Calculated properties

Calculations on amorphous Zn56Sn24Ga20 oxide with r2SCAN+rVV10 (remark: a learned potential made the glass) yield an average Ga Born effective charge Z* of 2.92 e, an average O Born effective charge Z* of -2.04 e, an average Sn Born effective charge Z* of 3.91 e and an average Zn Born effective charge Z* of 2.15 e.
Calculations on ScMnRu (Imma) with r2SCAN yield a d ln μ/d ln V of the magnetic moment μ of 1.02 and a bulk modulus of 131 GPa.
Experimentally, YAlGe (Cmcm) has a volume of 20.31 Å³/atom (diffraction). Calculations on YAlGe (P-6m2) with r2SCAN yield a cell volume per atom of 20.7 A^3/atom.
With r2SCAN with HSE06 band edges, we obtain for V3Co on top of a-SiO2 (remark: a learned potential made the glass; doubtful) a Schottky barrier Φ_p of 5.18 eV.
Calculations on SnSb2O6 (P-31m) with HSE06 yield a calculated lowest direct bandgap of 2.70 eV, a calculated electronic band gap E_g with SOC included of 2.26 eV and a calculated E_g^dir (with SOC) of 2.69 eV.
Calculations on the (1 0 0) surface plane of SrIrIn5 (P4/mmm) (SrIrIn2-terminated, with 3 In beneath) with r2SCAN yield a work function φ of 3.40 eV.
Calculations on the (10-14) surface of Mg3Cd3Zn2S8 (R3m) with r2SCAN+rVV10 yield a surface energy of 0.67 J/m².
Calculations on N incorporated on the O sublattice in CrVO4-type InPO4 (8g (0.24, 0.47, 0.25)) with r2SCAN with HSE06 band edges yield a FWHM at 300 K of the luminescence from hole capture by a centre of charge -1 of 0.73 eV.
Calculations on the (0 1 1) surface plane of HfTi2Co4Sn2Sb (Imm2) with PBEsol yield a surface energy of 2.04 J/m².
With r2SCAN+rVV10, we obtain for C13H15ClN2O (P21) an energy separation between the two highest valence bands of 0.09 eV.
With PET-OMat-S (machine-learned potential), we obtain for In5GaP5As (P3m1) (biaxial ε_∥ = -1%, (11-20) plane) (remark: without LO-TO splitting) a highest Γ-point phonon frequency of 346 cm⁻¹.
With r2SCAN, we obtain for Y2Zr2BiSb (Cmmm) a cell volume per atom of 26.0 A^3/atom.
Calculations on the (0 1 0) surface plane of CaLaFeO4 (Cmc2_1) with r2SCAN+U yield a surface energy of 1.04 J/m².
With r2SCAN+rVV10 shifted to the HSE06 gap, we obtain for Tl2LaAcSe4 (P2/m) a static refractive index n(0) of 2.63, an ion-clamped dielectric constant of 6.89, an index of refraction at 589 nm of 2.86, a long-wavelength Δn of 0.003, a birefringence (λ = 589 nm) of 0.004 and an E_onset (direct absorption, α = 1/μm) of 2.94 eV.
With r2SCAN with HSE06 band edges, we obtain for Al incorporated on the Zr sublattice in ordered Hf0.25Zr0.75O2 (P1) (1a site at (0.53, 1.0, 0.5)) a zero-phonon line (ZPL) for electron capture at q = 0 of 4.40 eV, an E_rel (e⁻ capture at q = 0) of 1.20 eV, an avg. phonon energy (e⁻ capture at q = 0) of 55 meV, a lower bound on the Huang–Rhys factor S for electron capture in charge state 0 of 22.0 and a photoluminescence peak energy for radiative recombination of a conduction-band electron with the defect in charge state 0 of 3.20 eV.
With r2SCAN+rVV10, we obtain for amorphous 38.3Y2O3–43.8HfO2–18Ta2O5 (mol%) (remark: a learned potential made the glass; this method failed its lab check; its conductivities tend to be low) a κ_AF(300 K) of 0.812 W/m·K and a thermal diffusivity α at 300 K of 0.336 mm²/s.